| Compound | Space group | Case | Method | Remark | Result | experiment |
|---|---|---|---|---|---|---|
| lithium magnesium nickel oxide (Li4MgNi3O8) | P2/c, no. 13 | - | r²SCAN+U shifted to the HSE06 gap | - | refractive index n for 589 nm light polarised nearly normal to the b–c plane 2.69; refractive index at 589 nm at 7° to the c axis 2.93; index of refraction for b-polarized light (589 nm) 3.01 | - |
| CrS (chromium monosulfide) | P6_3/mmc, no. 194 | in the unit cell of CrSe | BEEF-vdW | - | D(E) averaged from about 0.2 eV below to about 0.2 eV above EF 0.466 states/eV per atom; ⟨vF⟩ 2.723 10⁵ m/s; spin polarization near the Fermi level 99.99 %; maximum spin magnetic moment on a single atom 3.805 μ_B | unstrained CrS (C2/c): ordered moment 3.4 μB (for Cr, 77 K) |
| Co-Pt-Ni compound Co2Pt3Ni | P-3, no. 147 | neutral Pt vacancy (VPt), 36 atoms per supercell, pure elements as reference | SevenNet-l3i5 (machine-learned potential) | - | energy of formation 1.05 eV | - |
| LiScAlBiO6 | R3 | -1.5% uniaxial strain along [1-100] | GGA-PBEsol | - | lowest Γ-point phonon frequency excluding acoustic modes (imaginary reported as negative) 168.0 cm^-1; mean electronic dielectric constant ε∞ 5.255; directionally averaged long-wavelength refractive index 2.292 | - |
| zirconium cobalt copper germanide (Zr2CoCuGe2) | P3m1, no. 156 | - | r²SCAN | - | avg. Bader vol. (Zr) 14.0 Å^3; avg. Bader vol. (Co) 14.9 Å^3; avg. Bader vol. (Cu) 14.7 Å^3; avg. Bader vol. (Ge) 19.3 Å^3 | - |
| 2H-TaS2 | P63/mmc | - | RPA@r²SCAN | - | E − E(Fmm2) -5.31 meV atom⁻¹ | - |
| Ba2SrB2O6 | C2/m, no. 12 | - | r²SCAN | - | lowest Γ-point phonon frequency excluding acoustic modes (imaginary reported as negative) 80.43 cm^-1 | - |
| silver cadmium indium selenide (AgCdInSe3) | Cm, no. 8 | F atom occupying a Se lattice site (FSe), 2a site at (0.5, 0, 0.25) | HSE | - | (+/0) CTL above the VBM 0.73 eV; donor ionization energy (+/0) 0.01 eV | - |
| BaCuGa | P-6m2 | - | rSCAN | - | cell volume per atom 27.0 Å^3/atom | - |
| TaNi2 in contact with 4H-SiC (0001) | - | - | r²SCAN | - | specific interface energy γi 1.68 J/m² | - |
| 1T-hafnium disulphide | - | Mo atom occupying a Hf lattice site (MoHf), in the growth environment that most promotes this defect | r²SCAN+rVV10 with HSE06 band edges | further charges may be stable | formation energy E_f of the defect with charge +2 for a Fermi level at the top of the valence band 0.94 eV; formation energy E_f of the defect with charge +1 for a Fermi level at the top of the valence band 1.21 eV; formation energy E_f of the defect with charge 0 for a Fermi level at the top of the valence band 1.67 eV; formation energy E_f of the defect with charge -1 for a Fermi level at the top of the valence band 2.96 eV; formation energy E_f of the defect with charge -2 for a Fermi level at the top of the valence band 5.15 eV | - |
| IrVO5 | C2/c | - | r²SCAN | - | stiffness coefficient c44 37.7 GPa; stiffness coefficient c55 114 GPa; stiffness coefficient c66 28.0 GPa; stiffness coefficient c15 29.1 GPa; stiffness coefficient c25 0.3 GPa; stiffness coefficient c35 -81.2 GPa | - |
| Ca3Si8P14(100) surface | P2_1/c, no. 14 | - | r²SCAN | - | surface ionisation energy 5.10 eV | - |
| Sn3Se2S2 | C2/m, no. 12 | electron carriers | HSE06 + spin-orbit coupling | - | max. power factor/τ (Seebeck magnitude ≥ 100 μV/K, T = 300 K) 4.4 ×10¹⁰ W/(m K² s); max. power factor/τ (Seebeck magnitude ≥ 100 μV/K, T = 600 K) 11 ×10¹⁰ W/(m K² s); max. power factor/τ (Seebeck magnitude ≥ 100 μV/K, T = 900 K) 34 ×10¹⁰ W/(m K² s) | - |
| Cr3Sn2Se8 | C2/m | - | r²SCAN | - | centroid of the Cr-projected phonon DOS 209 cm^-1; centroid of the Sn-projected phonon DOS 114 cm^-1; centroid of the Se-projected phonon DOS 139 cm^-1 | - |
| strontium copper magnesium oxide (SrCuMg30O32) | P4/mmm, no. 123 | - | r²SCAN | - | cell volume per atom 9.6 Å^3/atom | - |
| SrIn2O4 (strontium indate) | Fd-3m, no. 227 | - | HSE | - | calculated maximum bandgap in the neighbourhood of the Fermi energy 3.322 eV; calculated HOMO-LUMO gap 3.322 eV | SrIn2O4 (orthorhombic, Pnma): band gap 3.67 eV (powder, diffuse reflectance) |
| Cs3CaH5 | Immm | - | r²SCAN+rVV10 | - | net magnetic moment μ 0.00 Bohr magnetons per atom | - |
| Cu6P2Se5S3 | Pm, no. 6 | - | DD-RSH-CAM with spin-orbit coupling | - | offset of the lowest direct gap above the band gap calculated with DD-RSH-CAM 0.15 eV | - |
| Ba2Cu3VS6 | C2/c | - | r²SCAN | - | pressure coefficient of the band gap dE_g/dP 0.5 meV/GPa; calculated derivative of the band gap with respect to ln V -0.02 eV; calculated logarithmic volume derivative of the minimum direct bandgap -0.16 eV; bulk modulus (K) 39.5 GPa | - |
| Ca-Mg-Ag compound Ca3Mg7Ag2 | R-3m, no. 166 | - | r²SCAN | - | width of the photon-energy range with hyperbolic dispersion 0.00 eV; interband ε2 averaged over 800–2500 nm 35 | - |
| cesium actinium vanadium sulfide (Cs3AcV2S8) | P-3m1, no. 164 | - | r²SCAN+rVV10 | - | E_form -1.46 eV atom⁻¹ | - |
| strontium calcium molybdenum oxide (SrCaMo2O8) | I-4m2, no. 119 | (110) facet, terminated by 2 O over CaMo, from the bulk band edges | HSE | - | surface electron affinity 3.84 eV | - |
| Sn2PSe2 | R-3m, no. 166 | uniaxial [11-20] strain of -0.8% | r²SCAN+D3(BJ) | - | calculated electronic band gap 0.00 eV | - |
| tetragonal ZrO2 (001) on top of cubic Ge (100) | - | - | r²SCAN+rVV10 | - | work of interfacial separation 0.81 J/m²; smallest cross-interface atomic separation 1.93 angstrom; interface dipole potential step ΔV -0.10 eV | - |
| K2BiSbS4 | P2/m, no. 10 | - | r²SCAN+rVV10 | - | electron band mass 0.29 m₀ | - |
| FeVO4 | C2/m | - | r²SCAN+U shifted to the HSE06 gap | - | direct absorption edge (α = 1 μm⁻¹) 3.05 eV; calculated optical absorption onset relative to Eg 0.06 eV; direct absorption edge (α = 10 μm⁻¹) 3.42 eV; coefficient of direct absorption for 589 nm light 0.00 per μm; ideal PCE at 0.5 μm absorber thickness (direct transitions only) 3.8 % | - |
| scandium aluminum oxide (Sc3AlO) | Cmmm, no. 65 | - | TM | - | E_form -1.46 eV atom⁻¹ | - |
| Si7C | I-42m | at 2.5 GPa | MEAM (force field) | - | cell volume per atom 17.2 Å^3/atom | - |
| Sr3BaS4 | P4/mmm | - | PBEsol+D3 | - | calculated lowest direct bandgap 2.188 eV | - |
| La2MgPtO6 | P21/c | Ca on La's site | r²SCAN with HSE06 band edges | further charges may be stable | acceptor ionization energy (0/−) 0.59 eV; (0/−) CTL below the CBM 3.31 eV | - |
| Fe-Ni compound Fe3Ni7 | C2/m, no. 12 | (001)-plane biaxial strain: +4.5% | HSE03 | - | net magnetic moment μ 1.56 Bohr magnetons per atom | unstrained Fe0.3Ni0.7 (alloy, Fm-3m): saturation moment per atom 1.26 μB (magnetisation) |